{"compound": "Li3BaReN3", "space_group": "R-3", "method": "HSE", "calculated bandgap [eV]": 1.46}
{"compound": "Rb3CeY2Te6", "space_group": "C2/m", "method": "r²SCAN+rVV10", "magnetic moment [Bohr magnetons per atom]": 0.08}
{"compound": "strontium thioaluminate", "space_group": "I422, tetragonal", "system": "fixed BaAl2S4 cell", "method": "HSE06+BSE", "refractive index at 589 nm including excitonic effects": 2.280}
{"compound": "Y4Ga5Si2", "space_group": "P2/m", "method": "r²SCAN", "elastic constant C44 [GPa]": 71.4, "elastic constant C55 [GPa]": 24.0, "elastic constant C66 [GPa]": 69.1, "elastic constant C15 [GPa]": -4.2, "elastic constant C25 [GPa]": 4.9, "elastic constant C35 [GPa]": 1.0}
{"compound": "AgCu3Zr2Ge4", "space_group": "C222, orthorhombic", "system": "fixed Zr2Cu3AgSi4 cell", "method": "HLE17", "electronic density of states near the Fermi level (within about 0.2 eV) [states/eV per atom]": 0.324}
{"compound": "Pt4LaCa3", "space_group": "P4/mmm, tetragonal", "method": "r²SCAN", "formation energy from the elements [eV atom⁻¹]": -1.02}
{"compound": "MoWTa2N4", "space_group": "P3m1, trigonal", "method": "r²SCAN", "calculated bandgap [eV]": 0.00}
{"compound": "SnCu4Pd7", "space_group": "P-3m1, trigonal", "method": "r²SCAN", "CIE 1976 lightness": 82, "CIELAB a*": 1, "b* value": 6, "CIELAB chroma": 6}
{"compound": "MoGa2N4", "space_group": "R-3, rhombohedral", "method": "r²SCAN", "B0 [GPa]": 164}
{"compound": "orthorhombic cesium lead bromide", "method": "vdW-DF3-opt2", "remark": "it relaxed far from the starting structure", "elastic constant C33 [GPa]": 16.3, "elastic constant C44 [GPa]": 6.0, "elastic constant C66 [GPa]": 7.6}
{"compound": "GaAs–AlSb0.0625P0.9375 heterointerface grown on GaAs(001)", "method": "HSE06 + spin-orbit coupling", "conduction band offset (second layer relative to the first layer) [eV]": -0.304, "valence band offset (first layer relative to the second layer) [eV]": 0.673, "calculated bandgap of the first layer [eV]": 1.304, "calculated bandgap of the second layer [eV]": 1.674}
{"compound": "InSbO3", "space_group": "R3m, rhombohedral", "system": "at 3 GPa", "method": "r²SCAN", "static k value": 9.3}
{"compound": "Ca4Mg3Cu", "space_group": "P4/mmm", "method": "r²SCAN", "elastic constant C11 [GPa]": 47.1, "elastic constant C12 [GPa]": 15.2, "elastic constant C13 [GPa]": 26.0, "elastic constant C33 [GPa]": 31.9, "elastic constant C44 [GPa]": 25.1, "elastic constant C66 [GPa]": 11.7}
{"compound": "Bi6In3CaSr2", "space_group": "C2/m, monoclinic", "system": "[001]–[010] shear strain: +4.5%", "method": "GGA-PBEsol", "lowest optical-branch frequency at the BZ center (negative for an imaginary mode) [cm-1]": 28.36}
{"compound": "Mg5SrP4", "space_group": "P-3m1, trigonal", "method": "r²SCAN", "lowest optical-branch frequency at the BZ center (negative for an imaginary mode) [cm-1]": 87.14, "mean κ_lat (T = 300 K) [W/m·K]": 2.449, "in-plane (⊥ c) lattice thermal conductivity at 300 K [W/m·K]": 2.522, "c-axis lattice thermal conductivity at 300 K [W/m·K]": 2.303, "average lattice thermal conductivity of the isotopically pure crystal at 300 K [W/m·K]": 2.471}
{"compound": "zinc telluride", "space_group": "Cmcm, orthorhombic", "method": "r²SCAN + spin-orbit coupling", "remark": "The undoped crystal's own electrons and holes change the coefficient by 10 μV/K or more up to 10²¹ per cm³ at 300 K, up to 10²¹ at 600 K and up to 10²¹ at 900 K, and the second set's often at heavier doping and lower temperature too. Those values hang on the overlap, and on giving electrons and holes the same relaxation time. r2SCAN can close a real gap", "σc/τ (undoped, 300 K) [×10¹⁸ per Ω m s]": 350, "σc/τ (undoped, 600 K) [×10¹⁸ per Ω m s]": 350, "σc/τ (undoped, 900 K) [×10¹⁸ per Ω m s]": 350}
{"compound": "GaAuMg2", "space_group": "Fm-3m, cubic", "method": "r²SCAN", "formation energy from the elements [eV atom⁻¹]": -0.36}
{"compound": "IrRuYbGe2", "space_group": "I-4m2, tetragonal", "method": "r²SCAN", "magnetization [T]": 0.029, "electron spin polarisation at εF [%]": -54}
{"compound": "CoMgBi2O6", "space_group": "P21/c, monoclinic", "method": "r²SCAN+U", "main component Vzz of the EFG tensor at Bi [×10²¹ V/m²]": -12.6, "ηQ(Bi)": 0.34, "magnitude of CQ(Bi) [MHz]": 128, "highest NQR transition frequency for Bi [MHz]": 21.2, "main component Vzz of the EFG tensor at Mg [×10²¹ V/m²]": 0.45, "ηQ(Mg)": 0.78}
{"compound": "beta-Sn", "space_group": "I41/amd", "system": "+1.2% uniaxial strain along [001]", "method": "r²SCAN", "average volume per atom [Å3/atom]": 27.8, "measured": "unstrained Sn (I41/amd): volume = 27.06 Å³/atom (298 K, diffraction)"}
{"compound": "Zn2Ni2Ge", "space_group": "P-3m1, trigonal", "method": "SevenNet-0 (machine-learned potential)", "lowest optical-branch frequency at the BZ center (negative for an imaginary mode) [cm-1]": 95.69}
{"compound": "Ba2Bi2O2Se3", "space_group": "C2/m", "system": "at 300 K", "method": "r²SCAN+rVV10", "cubic force at classical thermal amplitudes (% of harmonic)": 20, "four-phonon percentage of the total scattering rate of heat-carrying phonons": 13, "percentage of κ_lat carried by phonon coherences": 10}
{"compound": "HfNi5As", "space_group": "P4/mmm", "method": "r²SCAN", "interband imaginary permittivity ε″ at 3 eV": 15, "interband imaginary permittivity ε″ at 5 eV": 9.2}
{"compound": "Na3SbSe3", "space_group": "P213", "system": "at 300 K", "method": "r²SCAN+rVV10", "cutoff frequency for 50% of the phonon heat transport in 100 nm grains [cm-1]": 29, "cutoff frequency for 90% of the phonon heat transport in 100 nm grains [cm-1]": 62}
{"compound": "PbSi7C8", "space_group": "F-43m, cubic", "method": "GGA-PBEsol", "static k value": 11.7}
{"compound": "Ga2Sb2Te5", "space_group": "P-3m1, trigonal", "method": "r²SCAN+rVV10", "remark": "without spin-orbit coupling", "calculated bandgap [eV]": 0.31}
{"compound": "Ag2SnTe2S", "space_group": "Cmc21", "method": "r²SCAN+rVV10", "hole eff. mass (a direction) [m_e]": 0.87, "m*h,∥c [m_e]": 1.1, "mh* along b [m_e]": 1.4}
{"compound": "CoNi3", "space_group": "I4/mmm", "method": "optB88-vdW", "magnetic moment [Bohr magnetons per atom]": 0.88, "measured": "Co0.25Ni0.75 (alloy, Fm-3m): saturation moment per atom = 0.89 μB"}
{"compound": "Bi2AgRuO6", "space_group": "R3, rhombohedral", "method": "r²SCAN", "remark": "doubtful", "lowest optical-branch frequency at the BZ center (negative for an imaginary mode) [cm-1]": 58.00}
{"compound": "BaWTeO5F2", "space_group": "P21/c", "system": "electrons", "method": "HSE06 + spin-orbit coupling", "thermopower at 600 K for a doping level of 1e+18 cm⁻³ [uV/K]": -731, "thermopower at 600 K for a doping level of 1e+19 cm⁻³ [uV/K]": -532, "thermopower at 600 K for a doping level of 1e+20 cm⁻³ [uV/K]": -334, "thermopower at 600 K for a doping level of 1e+21 cm⁻³ [uV/K]": -137}
{"compound": "PbHgAu2Te4", "space_group": "I-42m, tetragonal", "method": "MACE-MPA-0 (machine-learned potential)", "lowest optical-branch frequency at the BZ center (negative for an imaginary mode) [cm-1]": 18.93}
{"compound": "a-Al33.3Sr5.3Zr2O59.3", "method": "r²SCAN+rVV10", "remark": "a learned potential made the glass", "harmonic cV at 500 K [J g⁻¹ K⁻¹]": 0.846, "harmonic cV at 600 K [J g⁻¹ K⁻¹]": 0.887}